- hexagonal KGa₃Al₂SnP₆ [P6₃mc]: DFT-HSE06 ΔHf -0.54 eV atom⁻¹
- rhombohedral CePuPS [R3m]: DFT-r2SCAN E_coh per atom 5.33 eV atom⁻¹, mass per unit volume 7.76 g/cc, ΔHf (incl. SOC) -1.948 eV atom⁻¹
- orthorhombic Sr₂Au₃Zn [Fmmm]: DFT-r2SCAN interband ε2 at 0.5 eV 34, interband ε2 at 0.75 eV 14, interband ε2 at 1 eV 8.1, interband ε2 at 1.25 eV 6.6, interband ε2 at 1.5 eV 13, interband ε2 at 2 eV 12
- LiNbO3-type MgSnO₃, temp. 600 K: DFT-r2SCAN cubic anharmonicity of the forces at classical thermal amplitudes as a percentage of the harmonic term 20, % of heat-carrying phonon scattering from 4ph processes 6, off-diagonal contribution to lattice thermal conductivity in percent 6
- triclinic ordered In₀.₂Ga₀.₈As₀.₂P₀.₂Sb₀.₆ [P1]: DFT-HSE06 (remark: doubtful: it includes the strain energy of another functional's geometry) ΔHf -0.27 eV atom⁻¹
- MnCrTi(PO4)3 [R3c]: r2SCAN+U and HSE06 elastic stiffness C11 250 GPa, elastic stiffness C12 112 GPa, elastic stiffness C13 96.5 GPa, elastic stiffness C33 217 GPa, elastic stiffness C44 64.6 GPa, elastic stiffness C14 -3.6 GPa
- tetragonal Nb₅Mo₄Al [P4/mmm]: DFT-r2SCAN Nb 4d electron count per atom (filled states) 4.2, occupied Nb 4d band center relative to the Fermi level -2.24 eV, Mo 4d electron count per atom (filled states) 5.2, occupied Mo 4d band center relative to the Fermi level -2.09 eV, Al 3p electron count per atom (filled states) 2.2, occupied Al 3p band center relative to the Fermi level -2.97 eV
- orthorhombic Ba₅(BO₃)₃F [Pnma], temp. 300 K: DFT-r2SCAN frequency below which phonons contribute 50% of κL in 100 nm grains 39 cm⁻¹, frequency below which phonons contribute 90% of κL in 100 nm grains 127 cm⁻¹
- wurtsalt ZnZrN2 [P3m1]: DFT-HSE06 net magnetic moment μ 0.00 μB/atom
- tetragonal ThCl₄ [I4₁/amd]: r2SCAN+rVV10 Th 6d electron count per atom (filled states) 2.0, Th 5f electron count per atom (filled states) 0.6, Th 5f-band center vs. VBM (occupied states) -1.47 eV, Cl 3p electron count per atom (filled states) 5.3, Cl 3p-band center vs. VBM (occupied states) -1.71 eV
- monoclinic CaTe₃O₈ [C2/c]: r2SCAN shifted to the HSE06 gap static refractive index n(0) 2.10, high-frequency dielectric constant 4.42, index of refraction at 589 nm 2.17, long-wavelength birefringence 0.159, birefringence (λ = 589 nm) 0.184, Vd 22 [expt.: refractive index 2.095 (carlfriesite, single crystal, at 589 nm), size of the birefringence 0.208 (at 589 nm, difference of the sodium-light indices of Williams and Gaines)]
- triclinic Mn₄Al₁₁ [P1̄], (12̄0) face: DFT-r2SCAN specific surface energy 1.52 J/m2
- HfZrTi2Cu4Si8 [I4mm], +4.5% shear strain between [110] and [001]: CHGNet 0.3.0 (machine-learned potential) strain energy Es 0.013 meV atom⁻¹, shear stress 0.930 GPa
- CaY2Te3 [P-3m1]: DFT-PBEsol compression modulus 56 GPa
- orthorhombic Rb₄AuBr₃ [Cmmm]: DFT-HSE06 calculated electronic band gap 3.95 eV
- SrP(101̄0) deposited on CuInSe₂(110): r2SCAN+rVV10 work of interfacial separation 1.31 J/m2, minimum distance across the interface d_min 2.27 Å, interfacial dipole energy -1.90 eV
- tetragonal HfV₂Ga₄ [I4/mmm]: DFT-r2SCAN % change in a per 1% change in cell volume 0.30, axial strain εc (%) at a volume strain of 1% 0.41
- Ca4As2S [I-42d], (100) surface: r2SCAN+rVV10 specific surface energy 0.81 J/m2
- AgRhO3 [R-3]: DFT-r2SCAN EFG Vzz (Ag) 2.10 ×10²¹ V/m², asymmetry parameter of the electric field gradient at Ag 0.59, EFG Vzz (Rh) -4.55 ×10²¹ V/m², asymmetry parameter of the electric field gradient at Rh 0.28, EFG Vzz (O) -6.83 ×10²¹ V/m², asymmetry parameter of the electric field gradient at O 0.17
- monoclinic CaPN [P2₁/m]: DFT-HSE06 cell volume per atom 16.6 A^3/atom
- orthorhombic Ca₂Ni₃Si₅ [Ibam]: DFT-r2SCAN cell volume per atom 15.1 A^3/atom
- cubic Cu₃ZnFe₄O₁₂ [Im3̄]: DFT-r2SCAN mean Fe spin moment together with the spin it induces in its surroundings 4.27 Bohr magnetons
- rhombohedral ZrTa₃O₆ [R3̄]: AM05 (remark: doubtful: it includes the strain energy of another functional's geometry) ΔHf -2.70 eV atom⁻¹
- tetragonal NbPd₄ [I4/m], (100) face, thickness t = 12.5 Å: WC electronic density of states near the Fermi level (within about 0.2 eV) 0.643 states/eV per atom